formula; symmetry; case; functional; result; measured
Al2AgCuS2Se2; P1; -; GGA-PBE; formation energy -0.7 eV atom⁻¹; -
dinickel boride; I4/mcm; -; LDA; formation energy -0.4 eV atom⁻¹; formation enthalpy -63.8 kJ/mol (tetragonal, 298 K)
Pt3Ni3TiZr; P63/mmc; -; r²SCAN; rms Fermi velocity 2.54 10⁵ m/s; -
SnMgK2S4; P2/m; -; DD-r2SCANH with spin-orbit coupling; Eg^dir − Eg (DD-r2SCANH) 0.02 eV; -
Bi2Th; P4/nmm; -; PBEsol with the coupling to phonons; Sommerfeld coefficient 3.43 mJ/(mol K²); -
Al6ZnNi2Y; P6/mmm; -; r²SCAN; net spin moment 0.0 μB/atom; -
scandium monosulfide; P63/mmc; -; GGA-PBEsol; volume per atom 17 A^3/atom; ScS (Fm-3m): volume 17.23 Å³/atom (diffraction)
tetragonal zirconia; -; +3% [110] uniaxial strain; mBJ; CBM effective mass 0.96 mₑ; -